Compound & Symmetry & System & Method & Result & lab value \\
\hline
SrHgS2 & C2/m & element: Sr & r²SCAN, harmonic & ratio of the lowest phonon gap's upper edge to its lower (1 if there is no gap) by r2SCAN 1.4; zero-point energy by r2SCAN 28.6 meV per atom; vibrational entropy at 298 K by r2SCAN 160.8 J/(mol K); harmonic heat capacity at 298 K by r2SCAN 93.6 J/(mol K); mean frequency of Sr's vibrations by r2SCAN 112 cm⁻¹ & - \\
Mg2WTe2Cl4 & R3m & - & r²SCAN+rVV10, harmonic & ratio of the lowest phonon gap's upper edge to its lower (1 if there is no gap) by r2SCAN 1.05; zero-point energy by r2SCAN 34.7 meV per atom; vibrational entropy at 298 K by r2SCAN 283.5 J/(mol K) & - \\
RuSb2Te & P21/c & element: Sb & r²SCAN+rVV10, harmonic & ratio of the lowest phonon gap's upper edge to its lower (1 if there is no gap) by r2SCAN 1; zero-point energy by r2SCAN 29.1 meV per atom; vibrational entropy at 298 K by r2SCAN 138.4 J/(mol K); mean frequency of Sb's vibrations by r2SCAN 143 cm⁻¹; mean force constant of Sb by r2SCAN 167 N/m; root-mean-square displacement of Sb along one axis at 0 K by r2SCAN 0.0339 Å & - \\
SiH4 (silane) & I-42m & - & r²SCAN+D4, harmonic & ratio of the lowest phonon gap's upper edge to its lower (1 if there is no gap) by r2SCAN 1.33; zero-point energy by r2SCAN 178.1 meV per atom; vibrational entropy at 298 K by r2SCAN 85.0 J/(mol K); harmonic heat capacity at 298 K by r2SCAN 58.0 J/(mol K) & - \\
PbCl2 (lead chloride) & Fm-3m & - & r²SCAN+rVV10, harmonic & ratio of the lowest phonon gap's upper edge to its lower (1 if there is no gap) by r2SCAN 1; zero-point energy by r2SCAN 20.5 meV per atom; vibrational entropy at 298 K by r2SCAN 135.3 J/(mol K) & PbCl2 (Pnma): standard entropy 136 J/(mol K) (298.15 K, evaluated compilation) \\
AlB2-type titanium diboride (TiB2) & - & - & r²SCAN, harmonic & ratio of the lowest phonon gap's upper edge to its lower (1 if there is no gap) by r2SCAN 1.17; zero-point energy by r2SCAN 103.4 meV per atom; vibrational entropy at 298 K by r2SCAN 27.6 J/(mol K) & standard entropy 28.5 J/(mol K) (hexagonal, 298 K) \\
SrS3 (strontium trisulfide) & P-421m & element: Sr & r²SCAN, harmonic & ratio of the lowest phonon gap's upper edge to its lower (1 if there is no gap) by r2SCAN 1.05; zero-point energy by r2SCAN 36.5 meV per atom; vibrational entropy at 298 K by r2SCAN 130.0 J/(mol K); harmonic heat capacity at 298 K by r2SCAN 90.8 J/(mol K); mean frequency of Sr's vibrations by r2SCAN 95 cm⁻¹; root-mean-square displacement of Sr along one axis at 298 K by r2SCAN 0.122 Å & - \\
BN & Immm & - & r²SCAN+D4, harmonic & ratio of the lowest phonon gap's upper edge to its lower (1 if there is no gap) by r2SCAN 1; zero-point energy by r2SCAN 153.6 meV per atom; vibrational entropy at 298 K by r2SCAN 9.4 J/(mol K); harmonic heat capacity at 298 K by r2SCAN 18.4 J/(mol K) & BN (hexagonal, P63/mmc): heat capacity 20.2 J/(mol K) (ceramic, 298 K, commercial hot-pressed grade, >99% BN, 19% porosity); BN (phase not stated): standard entropy 14.81 J/(mol K) (298.15 K) \\
Cs2PoI6 & Fm-3m & element: Cs & r²SCAN+rVV10, harmonic & ratio of the lowest phonon gap's upper edge to its lower (1 if there is no gap) by r2SCAN 1.65; zero-point energy by r2SCAN 11.5 meV per atom; vibrational entropy at 298 K by r2SCAN 539.1 J/(mol K); mean frequency of Cs's vibrations by r2SCAN 38 cm⁻¹; mean force constant of Cs by r2SCAN 12 N/m & - \\
KAuO2 & Cmcm & - & r²SCAN+rVV10, harmonic & ratio of the lowest phonon gap's upper edge to its lower (1 if there is no gap) by r2SCAN 1.59; zero-point energy by r2SCAN 54.4 meV per atom; vibrational entropy at 298 K by r2SCAN 107.6 J/(mol K) & - \\
Rb2Pd3S4 & Fmmm & element: Rb & r²SCAN, harmonic & ratio of the lowest phonon gap's upper edge to its lower (1 if there is no gap) by r2SCAN 1.21; zero-point energy by r2SCAN 32.3 meV per atom; vibrational entropy at 298 K by r2SCAN 326.7 J/(mol K); mean frequency of Rb's vibrations by r2SCAN 61 cm⁻¹; mean force constant of Rb by r2SCAN 20 N/m; root-mean-square displacement of Rb along one axis at 0 K by r2SCAN 0.0589 Å & - \\
K2Ag2ZrTe4 & C222 & - & r²SCAN+rVV10, harmonic & ratio of the lowest phonon gap's upper edge to its lower (1 if there is no gap) by r2SCAN 1.18; zero-point energy by r2SCAN 18.7 meV per atom; vibrational entropy at 298 K by r2SCAN 427.5 J/(mol K) & - \\
K2LiCuTe2 & P-4m2 & element: Cu & r²SCAN+rVV10, harmonic & ratio of the lowest phonon gap's upper edge to its lower (1 if there is no gap) by r2SCAN 2.01; zero-point energy by r2SCAN 24.9 meV per atom; vibrational entropy at 298 K by r2SCAN 244.8 J/(mol K); mean frequency of Cu's vibrations by r2SCAN 77 cm⁻¹; mean force constant of Cu by r2SCAN with dispersion forces 25 N/m; root-mean-square displacement of Cu along one axis at 0 K by r2SCAN 0.0617 Å & - \\
TlYTe2 & R3m & element: Tl & r²SCAN+rVV10, harmonic & ratio of the lowest phonon gap's upper edge to its lower (1 if there is no gap) by r2SCAN 1; zero-point energy by r2SCAN 16.5 meV per atom; vibrational entropy at 298 K by r2SCAN 199.2 J/(mol K); harmonic heat capacity at 298 K by r2SCAN 98.0 J/(mol K); mean frequency of Tl's vibrations by r2SCAN 41 cm⁻¹; root-mean-square displacement of Tl along one axis at 298 K by r2SCAN with dispersion forces 0.160 Å & - \\
Cs3BaSbTe & P3m1 & element: Ba & r²SCAN, harmonic & ratio of the lowest phonon gap's upper edge to its lower (1 if there is no gap) by r2SCAN 1; zero-point energy by r2SCAN 11.0 meV per atom; vibrational entropy at 298 K by r2SCAN 355.8 J/(mol K); mean frequency of Ba's vibrations by r2SCAN 67 cm⁻¹; mean force constant of Ba by r2SCAN 41 N/m; root-mean-square displacement of Ba along one axis at 0 K by r2SCAN 0.0486 Å & - \\
VRuAs & F-43m & - & r²SCAN, harmonic & ratio of the lowest phonon gap's upper edge to its lower (1 if there is no gap) by r2SCAN 1.03; zero-point energy by r2SCAN 39.7 meV per atom; vibrational entropy at 298 K by r2SCAN 81.0 J/(mol K) & - \\
YbYSn4 & Amm2 & - & r²SCAN, harmonic & ratio of the lowest phonon gap's upper edge to its lower (1 if there is no gap) by r2SCAN 1; zero-point energy by r2SCAN 18.2 meV per atom; vibrational entropy at 298 K by r2SCAN 273.6 J/(mol K) & - \\
Hf17Pd17Sn16H4 & I-4 & element: Sn & r²SCAN, harmonic & ratio of the lowest phonon gap's upper edge to its lower (1 if there is no gap) by r2SCAN 1.14; zero-point energy by r2SCAN 35.7 meV per atom; vibrational entropy at 298 K by r2SCAN 1890 J/(mol K); mean frequency of Sn's vibrations by r2SCAN 144 cm⁻¹; mean force constant of Sn by r2SCAN 159 N/m & - \\
BaPbHgF6 & P-6 & - & r²SCAN, harmonic & ratio of the lowest phonon gap's upper edge to its lower (1 if there is no gap) by r2SCAN 1; zero-point energy by r2SCAN 31.6 meV per atom; vibrational entropy at 298 K by r2SCAN 317.7 J/(mol K) & - \\
rock-salt gadolinium nitride (GdN) & - & - & r²SCAN, harmonic & ratio of the lowest phonon gap's upper edge to its lower (1 if there is no gap) by r2SCAN 1; zero-point energy by r2SCAN 46.5 meV per atom; vibrational entropy at 298 K by r2SCAN 52.6 J/(mol K) & - \\
GaSe (gallium selenide) & C2/m & - & r²SCAN+rVV10, harmonic & ratio of the lowest phonon gap's upper edge to its lower (1 if there is no gap) by r2SCAN 1.1; zero-point energy by r2SCAN 30.1 meV per atom; vibrational entropy at 298 K by r2SCAN 71.0 J/(mol K) & GaSe (phase not stated): standard entropy 16.8 cal/(mol K) (298 K) \\
Na2Li7As3 & I4/mmm & - & r²SCAN, harmonic & ratio of the lowest phonon gap's upper edge to its lower (1 if there is no gap) by r2SCAN 1; zero-point energy by r2SCAN 43.9 meV per atom; vibrational entropy at 298 K by r2SCAN 324 J/(mol K) & - \\
TeO3 & R-3c & - & r²SCAN, harmonic & ratio of the lowest phonon gap's upper edge to its lower (1 if there is no gap) by r2SCAN 1.25; zero-point energy by r2SCAN 78.0 meV per atom; vibrational entropy at 298 K by r2SCAN 62.4 J/(mol K) & standard entropy 63.48 J/(mol K) (298 K) \\
zircon thorium germanate (ThGeO4) & - & element: Th & r²SCAN, harmonic & ratio of the lowest phonon gap's upper edge to its lower (1 if there is no gap) by r2SCAN 1.3; zero-point energy by r2SCAN 66.4 meV per atom; vibrational entropy at 298 K by r2SCAN 124.8 J/(mol K); mean frequency of Th's vibrations by r2SCAN 131 cm⁻¹; mean force constant of Th by r2SCAN 302 N/m; root-mean-square displacement of Th along one axis at 0 K by r2SCAN 0.0265 Å & - \\